DFT results

As measured, LiCl (Fm-3m) at ambient pressure has a linear thermal expansion coefficient of 43.7 10⁻⁶/K (295 K, compiled room-temperature measurements), a Grüneisen parameter of 1.82 and a heat capacity of 49.6 J/(mol K). As measured, LiCl (cubic, Fm-3m) at ambient pressure has a standard entropy of 59.3 J/(mol K) (298 K). When rock-salt lithium chloride (LiCl) (external pressure of 7.5 GPa) is calculated with PBE, the mean linear thermal expansivity at room temperature is 21.25 ×10⁻⁶ K⁻¹, the Grüneisen parameter at room temperature is 1.552, the C_p at room temperature is 45.36 J/(mol K) and the absolute entropy at 298.15 K is 48.42 J/(mol K).
When Mg₃PbS₄ (Pm-3m, no. 221) is calculated with PBEsol, the mean linear thermal expansivity at room temperature is 21.11 ×10⁻⁶ K⁻¹, the Grüneisen parameter at room temperature is 2.287, the C_p at room temperature is 195.20 J/(mol K) and the absolute entropy at 298.15 K is 260.24 J/(mol K).
Experiment gives Ir0.75Rh0.25 (alloy, Fm-3m) a linear thermal expansion coefficient of 7.63 10⁻⁶/K (295 to 403 K, push-rod dilatometry). When Ir₃Rh (Pm-3m, no. 221) is calculated with PBEsol, the mean linear thermal expansivity at room temperature is 6.419 ×10⁻⁶ K⁻¹, the Grüneisen parameter at room temperature is 2.434, the C_p at room temperature is 99.20 J/(mol K) and the absolute entropy at 298.15 K is 135.76 J/(mol K).
We ran PBEsol on Cs2KLa3S6 (C2/m) and found that its mean linear thermal expansivity at room temperature is 14.71 ×10⁻⁶ K⁻¹, its Grüneisen parameter at room temperature is 1.378, its C_p at room temperature is 291.5 J/(mol K) and its absolute entropy at 298.15 K is 464.6 J/(mol K).
We ran PBEsol on CuRh₃ (Pm-3m, no. 221) and found that its mean linear thermal expansivity at room temperature is 9.369 ×10⁻⁶ K⁻¹, its Grüneisen parameter at room temperature is 2.297, its C_p at room temperature is 100.52 J/(mol K) and its absolute entropy at 298.15 K is 132.72 J/(mol K).
When ordered KMgSb₀.₂₅P₀.₇₅ (I4mm, no. 107) is calculated with PET-OMAD-S (machine-learned potential), the mean linear thermal expansivity at room temperature is 23.27 ×10⁻⁶ K⁻¹, the Grüneisen parameter at room temperature is 1.260, the C_p at room temperature is 71.94 J/(mol K) and the absolute entropy at 298.15 K is 101.61 J/(mol K).
We ran PBEsol on ordered Sr₀.₅Ca₀.₅WO₄ (I-4, no. 82) and found that its mean linear thermal expansivity at room temperature is 11.70 ×10⁻⁶ K⁻¹, its Grüneisen parameter at room temperature is 1.141, its C_p at room temperature is 115.86 J/(mol K) and its absolute entropy at 298.15 K is 136.86 J/(mol K).
Experiment gives CaO (Fm-3m) at ambient pressure a linear thermal expansion coefficient of 13.8 10⁻⁶/K (273 to 1973 K) and a Grüneisen parameter of 1.31. Experiment gives CaO (lime, Fm-3m) at ambient pressure a heat capacity of 42.8 J/(mol K) (298 K) and a standard entropy of 38.2 J/(mol K). We ran LDA on rock-salt burnt lime (CaO) (external pressure of 16 GPa) and found that its mean linear thermal expansivity at room temperature is 5.971 ×10⁻⁶ K⁻¹, its Grüneisen parameter at room temperature is 1.283, its C_p at room temperature is 39.56 J/(mol K) and its absolute entropy at 298.15 K is 32.70 J/(mol K).
Experiment gives Mg (P63/mmc) a linear thermal expansion coefficient of 27.1 10⁻⁶/K (hexagonal), a Grüneisen parameter of 1.46 (293 K), a heat capacity of 25 J/(mol K) (300 K) and a standard entropy of 7.77 cal/(mol K) (298 K, heat capacity integration). We ran PBEsol on hcp elemental magnesium (Mg) and found that its mean linear thermal expansivity at room temperature is 23.04 ×10⁻⁶ K⁻¹, its Grüneisen parameter at room temperature is 1.496, its C_p at room temperature is 24.50 J/(mol K) and its absolute entropy at 298.15 K is 31.55 J/(mol K).
As measured, CdF2 (Fm-3m) has a linear thermal expansion coefficient of 21.3 10⁻⁶/K (295 K, X-ray diffraction), a Grüneisen parameter of 2.45, a heat capacity of 66.9 J/(mol K) (298.15 K) and a standard entropy of 77.4 J/(mol K) (single crystal, 298 K). We ran PBEsol on fluorite cadmium difluoride (CdF2) (Fm-3m, no. 225) and found that its mean linear thermal expansivity at room temperature is 17.45 ×10⁻⁶ K⁻¹, its Grüneisen parameter at room temperature is 2.025, its C_p at room temperature is 69.36 J/(mol K) and its absolute entropy at 298.15 K is 82.74 J/(mol K).
Experiment gives CaS (Fm-3m) at ambient pressure a linear thermal expansion coefficient of 14.7 10⁻⁶/K (273 to 1123 K), a heat capacity of 47.4 J/(mol K) (single crystal, 298 K) and a standard entropy of 13.5 cal/(mol K) (crystalline solid, 298.15 K, low-temperature calorimetry). When rock-salt CaS (Fm-3m) (at 4 GPa) is calculated with PET-OMAD-S (machine-learned potential), the mean linear thermal expansivity at room temperature is 11.76 ×10⁻⁶ K⁻¹, the Grüneisen parameter at room temperature is 1.505, the C_p at room temperature is 46.12 J/(mol K) and the absolute entropy at 298.15 K is 52.84 J/(mol K).
As measured, Mo (Im-3m) has a linear thermal expansion coefficient of 5.1 10⁻⁶/K (approximate), a Grüneisen parameter of 1.45 (295 K, from tabulated expansion), a heat capacity of 24.5 J/(mol K) (bcc, 293 K) and a standard entropy of 28.66 J/(mol K) (bcc, 298.15 K). We ran PBEsol on body-centered cubic molybdenum (Mo) and found that its mean linear thermal expansivity at room temperature is 4.966 ×10⁻⁶ K⁻¹, its Grüneisen parameter at room temperature is 1.638, its C_p at room temperature is 23.79 J/(mol K) and its absolute entropy at 298.15 K is 28.77 J/(mol K).